NiAs-type CuSn, (0001) biaxial strain, ε = +1.2% by SevenNet-l3i5 (machine-learned potential) => volume per atom 19.5 Å3/atom; vs lab value: unstrained CuSn (P63/mmc): volume = 19.33 Å³/atom (diffraction)
tetragonal Ni<sub>2</sub>Zr<sub>2</sub>Mg in No. 127 by r²SCAN => volume per atom 17.1 Å3/atom
monoclinic MoGaO<sub>4</sub> in No. 12 by HSE => computed smallest direct gap 2.16 eV
tetragonal In<sub>2</sub>BeS<sub>4</sub> in No. 121 by HSE => volume per atom 22.8 Å3/atom
tetragonal CuLi in No. 123 by GGA-PBE => volume per atom 13.0 Å3/atom
NiAgRu2 in P4/mmm by r²SCAN => E<sub>f</sub> 0.55 eV/atom
rhombohedral Ni<sub>3</sub>Hf<sub>3</sub>SbAs<sub>3</sub> in No. 161 by r²SCAN => E<sub>f</sub> -0.77 eV/atom
CdSnF6 in R-3 by DD-r2SCANH with spin-orbit coupling => DD-r²SCANH direct–fundamental gap difference E<sub>g</sub>,dir − E<sub>g</sub> 0.00 eV
trigonal AlGaInP<sub>3</sub> in No. 156 by HSE03 => computed minimum direct band gap 1.792 eV
trigonal Sn<sub>6</sub>Cu<sub>3</sub>AuCo<sub>2</sub> in No. 149, ε = +3.6% along [11-20], all other strain components zero by MACE-MPA-0 (machine-learned potential) => strain energy 8.745 meV atom⁻¹, uniaxial stress (tension positive) 3.908 GPa
betaII-VLi<sub>3</sub>O<sub>4</sub> by r²SCAN => density 2.69 g/cc, formation energy with respect to competing phases -154 meV atom⁻¹, crystal binding energy relative to isolated atoms 5.15 eV/atom
filled skutterudite Os<sub>4</sub>CaSb<sub>12</sub> in No. 204 by a learned potential, at 300 K with vibrations, on a structure that the potential relaxed and DFT didn't => V(300 K) from an ML potential including phonons 23.93 Å3/atom
trigonal ordered W<sub>0.5</sub>Mo<sub>0.5</sub>S<sub>1.5</sub>Se<sub>0.5</sub> in No. 156, neutral S vacancy (VS) (site 2 of 3), supercell of 24 atoms by PBE+D3(BJ) => computed max. energy gap near E<sub>F</sub> 0.203 eV, computed ε(lowest unoccupied) − ε(highest occupied) 0.203 eV
rhombohedral Gd1 N2 Ti1 in R-3m, #166 by r²SCAN => maximum local moment m<sub>max</sub> 6.88 μ_B, magnetic polarization J 1.68 T, absolute DOS spin polarization at E<sub>F</sub> 14 %, energy change from FM to the most stable non-FM ordering 2 meV per magnetic atom
monoclinic Os<sub>3</sub>CoAs<sub>8</sub> in No. 10 by r²SCAN => density 10.21 g/cc, formation energy with respect to competing phases 15 meV atom⁻¹, crystal binding energy relative to isolated atoms 4.60 eV/atom, total DOS at the Fermi energy 0.10 per eV per atom
SnO with Li impurities at 10^19.6 cm⁻³, grown at 700 °C under conditions corresponding to 1 on a scale from anion-poor (0) to anion-rich (1) by HSE (33% exact exchange) defect energies in mass action (remark: in holes, at the solubility limit) => base-10 logarithm of the doping limit per cm³ 19.62
hexagonal CuRu in No. 187 by r²SCAN => density of states N(E) averaged over approximately E<sub>F</sub> ± 0.2 eV 1.180 states/eV per atom, average v<sub>F</sub> 3.723 10⁵ m/s, unscreened plasma energy averaged over polarisation directions 7.355 eV, Drude ħω_p (ab-plane component) 8.046 eV, ħω_p,c 5.728 eV, (ρλ)_avg over directions 4.738 10⁻¹⁶ Ω m²
trigonal TiNbN<sub>2</sub> in No. 164, (10-10) facet, 5.0 Å thick film by GGA-PBEsol => average nearest-neighbour interatomic distance 2.041 Å, film thickness (nucleus to nucleus) 3.705 Å, minimum distance between any two atoms 1.963 Å
orthorhombic VBr<sub>4</sub> in No. 65, u: 7.0, double counting: following, kelvin: 600 by PBEsol+DMFT at 600 K with U = 7 eV => proportion of states on the magnetic ions at the poorer edge of the DMFT band gap, defined as 0 if the gap is absent or set by a broad band 0.0 %
ScIr2Si2 in P21/c by r²SCAN => volume per atom 14.8 Å3/atom
CrMnAs in R-3m, element: Mn by r2SCAN+U+V (U and V by linear response) => band gap calculated with r²SCAN+U+V 1.12 eV
trigonal Al<sub>2</sub>LaGe<sub>2</sub> in No. 164, under uniaxial strain of -1% in the [0001] direction by GGA-PBE => volume per atom 23.0 Å3/atom; vs lab value: unstrained Al2LaGe2 (P-3m1): volume = 22.43 Å³/atom (diffraction)
cubic Os<sub>7</sub>Ti<sub>4</sub>Si<sub>6</sub> in No. 229 by GGA-PBE => net magnetization 0.00 Bohr magnetons per atom
Ca2N in R-3m, -0.75% biaxial strain in the (0001) plane by revPBE => volume per atom 23.9 Å3/atom; vs lab value: unstrained Ca2N (R-3m): volume = 24.02 Å³/atom (298 K, diffraction)
c-BAs, (001) biaxial strain, ε = -1.5% by GGA-PBEsol (remark: without LO-TO splitting) => highest-frequency Γ mode without LO–TO splitting 707 cm^-1; vs lab value: unstrained BAs (zinc blende, F-43m): highest zone-centre phonon = 697.7 cm⁻¹ (single crystal, Raman spectroscopy)
beta-ZrNCl by an independent-particle absorption spectrum (r2SCAN+D4, shifted to HSE06's gap) => independent-particle electronic dielectric constant 5.25, polarization anisotropy of the absorption onset 0.29 eV, computed blueshift of the optical absorption onset from the electronic band gap 1.08 eV; vs lab value: electronic permittivity = 5 (in the basal plane, optical reflectivity)
MoSSe, two-dimensional crystal, bilayer, 180° twist, Se on top of S by PBE+D3(BJ) => bilayer E<sub>bind</sub> per unit area 0.354 J/m^2
altaite (PbTe), (001) biaxial strain, ε = +1.5% by GGA-PBE => volume per atom 36.3 Å3/atom; vs lab value: unstrained PbTe (Fm-3m): volume = 33.90 Å³/atom (diffraction)
monoclinic Ag<sub>3</sub>P<sub>11</sub> in No. 8 by r²SCAN => density 3.84 g/cc, formation energy with respect to competing phases -6 meV atom⁻¹, crystal binding energy relative to isolated atoms 3.33 eV/atom; vs lab value: density = 3.88 g/cm³ (monoclinic, X-ray density, X-ray diffraction)
rhombohedral GaBP<sub>2</sub> in No. 160, under uniaxial strain of +3% in the [11-20] direction by GGA-PBEsol => unit-cell parameter a 3.517 Å, c-axis lattice parameter 17.51 Å, density 3.718 g/cc, average nearest-neighbour interatomic distance 2.065 Å, minimum first-shell distance around B 1.955 Å, longest B bond length in the first coordination shell 2.152 Å
B2 PdMg by PET-OMAD-S (machine-learned potential) (remark: without LO-TO splitting) => highest-frequency Γ mode without LO–TO splitting 246 cm^-1
rhombohedral KBrO<sub>3</sub> in No. 160 by r²SCAN => static dielectric constant 6.3; vs lab value: static permittivity = 7.3 (298 K, at 2 MHz)